{"compound": "BaZn(CO₃)F₂", "space_group": "P6₃/m", "method": "r2SCAN", "average volume per atom [Å3/atom]": 12.5, "expt.": "volume 12.56 Å³/atom (diffraction)"}
{"compound": "LiSnAs", "space_group": "R3̄m", "system": "(101̄1) face, slab thickness = 3.6 Å", "method": "PET-OMat-S (machine-learned potential)", "specific surface energy [J m⁻²]": 0.36}
{"compound": "InVO4", "space_group": "Pnc2", "method": "r2SCAN shifted to the HSE06 gap", "RI (long-wavelength limit)": 2.30, "ε_inf": 5.27, "589 nm refractive index": 2.40, "optical birefringence (λ → ∞)": 0.203, "Δn at 589 nm": 0.233, "Abbe coefficient": 16}
{"compound": "BaLaCoO₄", "space_group": "I4mm", "method": "MACE-MPA-0 (machine-learned potential)", "lowest Γ-point phonon frequency excluding acoustic modes (imaginary reported as negative) [1/cm]": 62.23}
{"compound": "LaY7O12", "space_group": "I212121", "system": "electrons", "method": "HSE06 with spin–orbit coupling", "thermoelectric power (TEP) at 300 K with doping of 1e+18 per cubic centimetre [μV/K]": -416, "thermoelectric power (TEP) at 300 K with doping of 1e+19 per cubic centimetre [μV/K]": -224, "thermoelectric power (TEP) at 300 K with doping of 1e+20 per cubic centimetre [μV/K]": -75}
{"compound": "BN on BiI3", "method": "r2SCAN+rVV10 with HSE06 band edges", "conduction band lineup (BN measured from BiI₃) [eV]": 3.59}
{"compound": "Ba₂PdAuP₂", "space_group": "P6̄m2", "system": "under an applied pressure of 2 GPa", "method": "HSE06", "lowest Γ-point phonon frequency excluding acoustic modes (imaginary reported as negative) [1/cm]": 63.70}
{"compound": "CoSeCl", "space_group": "P2₁/m", "method": "r2SCAN with spin–orbit coupling", "VB spin splitting [meV]": 0.00, "coefficient α of the SOC-induced valence-band spin splitting [eV Å]": 0.00, "conduction-band spin splitting Δ_c [meV]": 0.00, "conduction-band spin-splitting coefficient α [eV Å]": 0.00}
{"compound": "BaGe₂S₅", "space_group": "Fd3̄m", "system": "free carriers (electrons)", "method": "HSE06 with spin–orbit coupling", "thermoelectric power (TEP) at 900 K with doping of 1e+18 per cubic centimetre [μV/K]": -714, "thermoelectric power (TEP) at 900 K with doping of 1e+19 per cubic centimetre [μV/K]": -516, "thermoelectric power (TEP) at 900 K with doping of 1e+20 per cubic centimetre [μV/K]": -318, "thermoelectric power (TEP) at 900 K with doping of 1e+21 per cubic centimetre [μV/K]": -129}
{"compound": "TiNi2Cu", "space_group": "P4/mmm", "method": "HSE06", "calculated E_gap [eV]": 0.00}
{"compound": "orthorhombic Ag₂O₃(010)/rhombohedral NiBr₂(0001)", "method": "r2SCAN+rVV10 with HSE06 band edges", "valence band lineup (Ag₂O₃ measured from NiBr₂) [eV]": 0.24, "conduction band lineup (Ag₂O₃ measured from NiBr₂) [eV]": -1.34}
{"compound": "Lu₂Ta₃N₄", "space_group": "P6₃/mmc", "system": "compare: mixture", "method": "RPBE", "RPBE equilibrium volume [Å3/atom]": 12.80, "RPBE formation energy [eV atom⁻¹]": -1.148}
{"compound": "Ta₄BTe₈", "space_group": "Pbam", "system": "point defect Oᵢ", "method": "r2SCAN+rVV10", "partial atomic volume of a single added O atom [Å³]": 27.0, "O-induced change in net cell magnetic moment (one atom added) [μ_B]": 0.00}
{"compound": "Sr₄Hf₃ZrO₁₂", "space_group": "P1̄", "system": "neutral point defect V_O, O-rich chemical potentials, position 2i, (x, y, z) = (0.43, 0.48, 0.75)", "method": "r2SCAN", "unrelaxed defect formation energy [eV]": 7.17, "ΔM_net [μ_B]": 0.0}
{"compound": "Ca₃HfZr₂N₆", "space_group": "C2/m", "method": "r2SCAN", "C11 [GPa]": 341, "C12 [GPa]": 77.1, "C13 [GPa]": 103, "C22 [GPa]": 386, "C23 [GPa]": 84.4, "C33 [GPa]": 341}
{"compound": "CaNi₄SbAs₂", "space_group": "P4/mmm", "method": "r2SCAN", "Ca 3d PDOS at E_F (states/eV/Ca atom)": 0.31, "Ni 3d PDOS at E_F (states/eV/Ni atom)": 0.76, "Sb 5s PDOS at E_F (states/eV/Sb atom)": 0.036, "Sb 5p PDOS at E_F (states/eV/Sb atom)": 0.40, "As 4s PDOS at E_F (states/eV/As atom)": 0.040, "As 4p PDOS at E_F (states/eV/As atom)": 0.39}
{"compound": "CsPaGeO₅", "space_group": "C2/c", "method": "r2SCAN", "calculated E_gap [eV]": 3.43}
{"compound": "Y₂Ni₂O₇", "space_group": "Fd3̄m", "method": "r2SCAN+U", "ε_inf": 10.5, "ε_0 − ε_∞": 8.75, "optical refractive index": 3.25, "birefringence": 0.000, "below-gap reflectance": 0.280, "α_e [Å³ per formula unit]": 21.4}
{"compound": "Th2Cu4GaSi3", "space_group": "P-4m2", "method": "r2SCAN", "real part of the dielectric function at 633 nm": 5.5, "imaginary part of the dielectric constant at a wavelength of 633 nm": 23}
{"compound": "Ag2ZnO4", "space_group": "I41/a", "method": "HISS", "calculated smallest valence-to-conduction band gap at the same k-point [eV]": 2.852}
{"compound": "NaPbInCl₆", "space_group": "P3̄1c", "method": "r2SCAN+rVV10", "modulus of the chlorine nuclear quadrupole coupling e²Qq/h [MHz]": 24.5, "frequency of the uppermost Cl NQR line [MHz]": 12.8}
{"compound": "BaRh₂O₆", "space_group": "P3̄1m", "method": "MS1", "ΔH_f [eV atom⁻¹]": -1.30}
{"compound": "CaCrO(AsO4)", "space_group": "P212121", "method": "r2SCAN+U", "average volume per atom [Å3/atom]": 12.0}
{"compound": "PS₂", "space_group": "P3̄m1", "method": "r2SCAN+rVV10", "DOS within ~0.4 eV of E_F [states/eV per atom]": 0.345}
{"compound": "LiInHfBr6", "space_group": "P-31c", "method": "r2SCAN+rVV10", "hull distance [meV atom⁻¹]": 41, "cohesive energy (E_coh) [eV atom⁻¹]": 3.62, "calculated density [g/cm^3]": 4.56, "formation energy with SOC [eV atom⁻¹]": -1.412}
{"compound": "FrAgS", "space_group": "Cmcm", "method": "HSE06", "calculated smallest valence-to-conduction band gap at the same k-point [eV]": 2.662}
{"compound": "K₂Ba₅Pt₄Zn₄C₁₂", "space_group": "P3̄m1", "method": "r2SCAN+rVV10", "calculated density [g/cm^3]": 6.04, "energy above the convex hull of competing phases [meV atom⁻¹]": 15, "cohesive energy (E_coh) [eV atom⁻¹]": 5.43, "density of states at the Fermi level [per eV per atom]": 0.29}
{"compound": "Cs4InBr5", "space_group": "I4", "method": "r2SCAN with spin–orbit coupling", "VB spin splitting [meV]": 0.00, "conduction-band spin splitting Δ_c [meV]": 5}
{"compound": "Sr4Ag3Bi8", "space_group": "P-4m2", "method": "r2SCAN+rVV10", "real part of the dielectric function at 633 nm": -7.1, "imaginary part of the dielectric constant at a wavelength of 633 nm": 5.0}
{"compound": "Li₂CdTiO₄", "space_group": "I4̄2m", "method": "Boltzmann equation in r2SCAN", "coherence fraction κ_C/(κ_P + κ_C) at 300 K from r2SCAN BTE calculations [%]": 3.36, "κ_L,max/κ_L,min at 300 K (r2SCAN, BTE)": 1.35, "minimum over directions of the lattice thermal conductivity κ_l at 300 K from r2SCAN Boltzmann transport [W/(m·K)]": 6.00, "r2SCAN BTE mode-averaged phonon linewidth normalized by frequency at 300 K [%]": 2.08, "mean κ_lat at T = 300 K obtained by solving the phonon Boltzmann equation with r2SCAN force constants [W/(m·K)]": 7.38, "r²SCAN κ_l,avg at T = 300 K and grain size d = 20 nm [W/(m·K)]": 3.07}
{"compound": "Li₂ZnGeO₄", "space_group": "Pc", "system": "evaluated at temperature T = 300 K", "method": "r2SCAN", "median heat-carrier MFP [nm]": 110, "v_median of heat-carrying phonons [km s⁻¹]": 3.1, "thermal-conductivity-weighted median phonon lifetime [ps]": 29}
{"compound": "Ba₂Au₃ZnSn₄", "space_group": "P4̄m2", "method": "r2SCAN", "energy width ΔE of the hyperbolic window [eV]": 0.00, "mean imaginary dielectric constant ε₂ due to interband transitions at wavelengths of 800 to 2500 nm": 23}